Simulation summary

Compound  Space group  Case  Method  Remark  Result  experiment
barium tellurite  P2$_1$/m  -  r²SCAN  -  first-order pressure coefficient of the electronic gap -39.2 meV/GPa; calculated volumetric deformation potential of the energy gap 1.85 eV; K 47.3 GPa  -
Ba$_2$Ir$_3$PdSn$_4$  P-4m2  -  r²SCAN  -  zz component of the Ba electric-field-gradient tensor in its principal axis system -2.56 ×10²¹ V/m²; Ba quadrupolar asymmetry parameter η$_Q$ 0.88; magnitude of the Ba quadrupole coupling constant 14.6 MHz; highest pure quadrupole resonance frequency of barium 8.19 MHz; zz component of the Pd electric-field-gradient tensor in its principal axis system 10.1 ×10²¹ V/m²; Pd quadrupolar asymmetry parameter η$_Q$ 0.00  -
orthorhombic YbCoO$_3$  -  -  HSE  -  calculated min. direct gap 3.17 eV  -
Cu$_2$As$_2$Se$_5$  C2/m  -  r²SCAN+rVV10  without LO-TO splitting  top zone-centre optical mode 282 cm⁻¹  -
SrAu$_2$P$_4$  Fddd  free carriers (electrons)  HSE06+SOC  -  600 K Seebeck coefficient when doped to 1e+18 carriers per cubic centimeter -121 uV/K; 600 K Seebeck coefficient when doped to 1e+19 carriers per cubic centimeter -382 uV/K; 600 K Seebeck coefficient when doped to 1e+20 carriers per cubic centimeter -225 uV/K; 600 K Seebeck coefficient when doped to 1e+21 carriers per cubic centimeter -75 uV/K  -
CoNi3Cu4  R3m  (11-20) surface, 3.7 Å film  r²SCAN  -  γ$_{surf}$ 2.15 J m-2  -
rubidium germanium trichloride  P2$_1$/m  -  r²SCAN+rVV10  -  energy offset between the first and second valence bands 0.00 eV  -
titanium trialuminide  I4/mmm  In in dilute solid solution  r²SCAN  it replaces Al  ΔH$_{soln}$ (at solute saturation) 0.41 eV; relaxation volume ΔV$_{rel}$ 6.6 Å³ per solute atom  -
Sr$_{10}$CuRu$_4$O$_{20}$  I4/m  -  r²SCAN+U  -  μ$_{0M}$ 0.024 T  -
PuPt$_2$  Fd-3m  -  r²SCAN  -  PDOS(E$_F$) of plutonium 6d orbitals per eV per atom of Pu 0.33; PDOS(E$_F$) of plutonium 5f orbitals per eV per atom of Pu 1.50; PDOS(E$_F$) of platinum 5d orbitals per eV per atom of Pt 0.29  -
CaLa$_2$Se$_3$  P-3m1  (10-10) slab, terminated by Se (out of LaSe) over La (out of LaSe) and CaSe  r²SCAN+rVV10  -  work function Φ 3.64 eV  -
V$_4$Pd$_5$  I4/mmm  -  MVS  -  calculated energy band gap 0.00 eV  -
IrSi2  Cmce  -  r²SCAN  -  avg. Bader vol. (Ir) 21.6 Å3; avg. Bader vol. (Si) 11.2 Å3  -
rutile-type zirconium oxide  P4$_2$/mnm  -  GGA-PBEsol  -  ΔH$_f$ -3.48 eV per atom  ZrO2 (α, monoclinic, P21/c): formation enthalpy = -3.8022 eV/atom (single crystal, 298.15 K)
C$_7$H$_4$Cl$_2$O  P2$_1$  -  CHGNet 0.3.0+D3(BJ) (machine-learned potential)  -  cell volume per atom 11.8 Å3/atom  volume = 12.56 Å³/atom (120 K, diffraction)
Cu$_4$Mo$_5$O$_{17}$  P-1  free carriers (electrons)  HSE06+SOC  The electrons are so heavy that they may hop rather than move in bands, which the calculation assumes  600 K Seebeck coefficient when doped to 1e+18 carriers per cubic centimeter -740 uV/K; 600 K Seebeck coefficient when doped to 1e+19 carriers per cubic centimeter -542 uV/K; 600 K Seebeck coefficient when doped to 1e+20 carriers per cubic centimeter -344 uV/K; 600 K Seebeck coefficient when doped to 1e+21 carriers per cubic centimeter -152 uV/K  -